Computed values

MS0 predicts that CsCl-type TlBr (Pm-3m) has a cell volume per atom of 32.4 Å³ per atom. When it is measured, the volume is 31.52 Å³/atom (diffraction).
r2SCAN+rVV10 predicts that ZnBe<sub>2</sub>Se<sub>3</sub> (Imm2, No. 44) has a cell volume per atom of 18.7 Å³ per atom.
DFT-r2SCAN gives MoIr<sub>2</sub>Co (Ama2, No. 40) a cell volume per atom of 13.7 Å³ per atom.
DFT-r2SCAN predicts that RbPtCu5AlAs2 (P3m1) has a cell volume per atom of 17.6 Å³ per atom.
rev-vdW-DF2 gives rocksalt lead selenide (Fm-3m, No. 225) a cell volume per atom of 29.3 Å³ per atom. In experiments on it, the volume is 28.71 Å³/atom (diffraction).
r2SCAN+rVV10 gives Rb<sub>2</sub>AcPaTe<sub>4</sub> (P2/m, No. 10) a cell volume per atom of 40.6 Å³ per atom.
r2SCAN+rVV10 gives C<sub>14</sub>H<sub>20</sub>O<sub>2</sub>S (P1, No. 1) a cell volume per atom of 8.9 Å³ per atom. Experimentally, it has a volume of 9.97 Å³/atom (296 K, diffraction).
DFT-r2SCAN predicts that Ca<sub>2</sub>TeF<sub>2</sub> (I4/mmm, No. 139) has a cell volume per atom of 19.5 Å³ per atom.
r2SCAN+rVV10 predicts that Ac<sub>4</sub>AsP<sub>3</sub> (Pm-3m, No. 221) has a cell volume per atom of 31.6 Å³ per atom.
rev-vdW-DF2 predicts that orthorhombic germanium monosulfide has a cell volume per atom of 20.8 Å³ per atom. In experiments on GeS (Pnma), the volume is 20.48 Å³/atom (diffraction).
DFT-r2SCAN gives LiEu<sub>2</sub>Pd<sub>4</sub>Si<sub>3</sub> (P-4m2, No. 115) a cell volume per atom of 18.0 Å³ per atom.
DFT (LDA) predicts that silicon carbide (P4<sub>2</sub>/mnm, No. 136) has a cell volume per atom of 10.6 Å³ per atom. When SiC (24-layer polytype, R3m) is measured, the volume is 10.37 Å³/atom (diffraction).
r2SCAN+rVV10 predicts that Ba<sub>4</sub>TeSe<sub>2</sub>S (Imma, No. 74) has a cell volume per atom of 37.0 Å³ per atom.
DFT-HSE06 predicts that B2 NiMn (+3% [111] uniaxial strain) has a cell volume per atom of 13.2 Å³ per atom. Measurements on unstrained NiMn (Pm-3m) find a volume of 13.23 Å³/atom (diffraction).
r2SCAN+rVV10 gives CaGe<sub>2</sub>P<sub>2</sub> (C2/m, No. 12) a cell volume per atom of 20.4 Å³ per atom.
DFT-r2SCAN gives CaAl2Se2S2 (Cccm) a cell volume per atom of 23.7 Å³ per atom.